First-principles data

compound; space group; case; theory; remark; result; lab value
Pnma CaZrO3(010) on Fd-3m Ge(100); -; -; r²SCAN+rVV10; -; "work of separation 1.19 J/m²; shortest distance across 1.86 Å; interface dipole -1.16 eV"; -
La3Ag2Sn; Cmmm, No. 65; -; r2SCAN meta-GGA; -; "mean field temperature 96 K; Curie Weiss temperature 96 K; magnon bandwidth 333 meV"; -
baddeleyite-type NbON; P21/c; -; r2SCAN meta-GGA; -; "elastic constant (C11) 425 GPa; elastic constant (C12) 178 GPa; elastic constant (C13) 144 GPa; elastic constant (C22) 514 GPa; elastic constant (C23) 169 GPa; elastic constant (C33) 446 GPa"; -
AgGaGeO4; I-4, No. 82; -; r2SCAN meta-GGA; -; "electron density of states mass 0.34 m_e; effective density of conduction states at 300 K 5e+18 per cm³; hole mass 4.2 m_e; hole density of states mass 13 m_e; effective density of valence states at 300 K 1.2e+21 per cm³; distance to the next valence band 0.57 eV"; -
Al7P2Bi3Sb2; Cm; -; PET-MAD-S 1.6 (machine-learned potential); -; lowest optical phonon at the zone centre (negative if imaginary) 37.65 cm⁻¹; -
CoBO3; R-3c; -; r²SCAN+U; -; isochoric specific heat at 298 K 0.593 J/(g K); -
Cu2Mg3O5; C2, No. 5; -; r²SCAN+U; -; energy of formation -2.12 eV/atom; -
TaCo3; P63/mmc, No. 194; -; vdW-DF-cx; -; volume 11.7 Å³/atom; TaCo3 (Pm-3m): volume 12.36 Å³/atom (diffraction)
CaY5N6; C2/m, No. 12; -; r2SCAN meta-GGA; -; "interband ε2 (0.5 eV) 13; interband ε2 (0.75 eV) 6.4; interband ε2 (1 eV) 3.2; interband ε2 (1.25 eV) 1.6; interband ε2 (1.5 eV) 0.94; interband ε2 (2 eV) 3.9"; -
YPt5Sb; P4/mmm, No. 123; -; r2SCAN meta-GGA; -; "interband ε2 (3 eV) 15; interband ε2 (5 eV) 7.7"; -
ScIrGa2; Cmcm, No. 63; -; PET-OMat-S (machine-learned potential); -; lowest optical phonon at the zone centre (negative if imaginary) 70.00 cm⁻¹; -
Nb2Mn3Ni(10-11); P63/mmc, No. 194; terminated by a half layer of Nb over 2 Mn and, on the other side, terminated by a half layer of Nb over NbMn; r2SCAN meta-GGA; -; "mean surface energy 2.37 J/m²; mean tensile surface stress averaged over directions 0.8 N/m"; -
VMoB; Pnma, No. 62; -; r2SCAN meta-GGA; -; "reflectance (450 nm) 51 %; reflectance (550 nm) 55 %; reflectance (633 nm) 57 %; reflectance (650 nm) 57 %"; -
Y5IrAu4; P4/mmm; -; r2SCAN meta-GGA; -; states at the Fermi level 0.58 per eV per atom; -
ZnSb2O(PO4)2; P212121; -; r2SCAN meta-GGA; -; "field gradient Vzz (Zn) 4.48 ×10²¹ V/m²; field gradient's asymmetry (Zn) 0.41; quadrupole coupling size (Zn) 13.2 MHz; highest NQR line (Zn) 3.84 MHz"; -
Li2Tl; Cmcm; -; r2SCAN meta-GGA; -; "wavelength (dip in reflectance) 480 nm; reflectance (dip in reflectance) 47 %"; -
ordered CuGa0.5Al0.5Se2; I-4, No. 82; -; HSE06 hybrid DFT; -; volume 22.1 Å³/atom; -
Ba2Ni9B6; R-3c; -; r2SCAN meta-GGA; -; "field gradient Vzz (Ba) 21.6 ×10²¹ V/m²; field gradient's asymmetry (Ba) 0.00; quadrupole coupling size (Ba) 123 MHz; highest NQR line (Ba) 61.6 MHz; field gradient Vzz (B) 0.24 ×10²¹ V/m²; field gradient's asymmetry (B) 0.86"; -
Mg2PtAl; P63/mmc, No. 194; -; r²SCAN+rVV10; -; "shear modulus 57 GPa; Young's modulus 144 GPa"; -
Mg4IrRhSn2; P-6m2, No. 187; Ni_Rh, 1 out of 4; DFT (PBEsol); -; density of states within about 0.4 eV of the Fermi level 0.333 states/eV per atom; -
ScCuGe; P63mc; -; r2SCAN meta-GGA; -; "field gradient Vzz (Sc) -0.77 ×10²¹ V/m²; field gradient's asymmetry (Sc) 0.00; quadrupole coupling size (Sc) 4.12 MHz; highest NQR line (Sc) 0.882 MHz; field gradient Vzz (Cu) 0.43 ×10²¹ V/m²; field gradient's asymmetry (Cu) 0.00"; -
AcO; P-3m1, No. 164; -; r²SCAN+rVV10; -; volume 22.2 Å³/atom; -
SrSbAsO6; P312, No. 149; -; r2SCAN meta-GGA; -; "calculated least direct gap 4.09 eV; calculated band gap with spin-orbit coupling 3.91 eV"; -
Ni2GaSbO6; R3, No. 146; -; r²SCAN+U; -; net moment 0.00 μB/atom; -
AgSc(CO3)2; C2/c, No. 15; -; r2SCAN meta-GGA; -; hydrostatic bulk modulus 69.2 GPa; -
Ca2CrTaO6; C2/m; Ni substituting for Cr, 1 in 4; r²SCAN+rVV10; not the ground state; substitution energy 3.86 eV; -
TiIr2; Immm; -; r2SCAN meta-GGA; -; net moment 0.00 μB/atom; -
BaUO2(PO4)F; P21/c; -; r2SCAN meta-GGA; -; "mean Bader basin volume (Ba) 25.1 Å³; mean Bader basin volume (U) 14.4 Å³; mean Bader basin volume (P) 2.8 Å³; mean Bader basin volume (O) 15.9 Å³; mean Bader basin volume (F) 13.7 Å³"; -
Ba3Mg2Cu2P4; P-3m1; at 600 K; r2SCAN meta-GGA; -; "frequency below which heat is carried (50%) 64 cm-1; frequency below which heat is carried (90%) 206 cm-1"; -
Zr2SnN; P63/mmc; -; r2SCAN meta-GGA; -; "unscreened plasma energy of free electrons 5.41 eV; least unscreened plasma energy over polarisations 3.48 eV; lowest plasmon 14.70 eV; sunlight absorbed by an opaque piece 39 %; daylight through a 10 nm film 22 %; width of hyperbolic range 0.00 eV"; -
TlGaZrBr6; P-31c, No. 163; -; r²SCAN+rVV10; -; "electrons per atom (filled shells, Zr 4d) 2.5; electrons per atom (filled shells, Br 4p) 5.3; band centre from the valence band top (filled shells, Br 4p) -2.49 eV"; -
ordered SnMgSe0.5Te1.5; R-3m, No. 166; -; DFT (PBEsol); -; energy of formation -0.61 eV/atom; -